CaSc2HfO6 (R-3)
functional: DSH
computed min. direct gap: 8.142 eV

Ag2HgGeS4 (I-42m), under biaxial strain of -3% in the (001) plane
functional: LDA
computed min. direct gap: 0.180 eV

RbNa4I5(010) slab (C2/m), 9.3-Å-thick slab
functional: HSE06
computed min. direct gap: 4.235 eV

GeSi7 (I-42m)
functional: MS2
computed min. direct gap: 1.116 eV

GaGeP (P3m1)
functional: PBEsol
computed min. direct gap: 0.759 eV

corundum-type Mg4Ta2O9 (P-3c1), at a pressure of 6 GPa
functional: TPSSh
computed min. direct gap: 5.383 eV

GaAl2P3 (P3m1)
functional: GW (G₀W₀@PBE)
computed min. direct gap: 2.920 eV

HgPbSe2 (P-4m2), +3% biaxial strain in the (110) plane
functional: mBEEF
computed min. direct gap: 0.932 eV

ferroelectric NaNO2
functional: HSE06
computed min. direct gap: 4.659 eV
observed: optical gap 3.14 eV (single crystal, 298 K, approximate, optical absorption edge)

C6H6Se4 (P2_1), at a pressure of 1 GPa
functional: r²SCAN
computed min. direct gap: 0.952 eV

MgPb3Sn2Te6 (C2/m), at a pressure of 2 GPa
functional: HISS
computed min. direct gap: 0.921 eV

rock salt InN, under uniaxial strain of +1.5% in the [110] direction
functional: r²SCAN
computed min. direct gap: 1.086 eV
observed: unstrained InN (P63mc): band gap 0.7 eV (photoluminescence)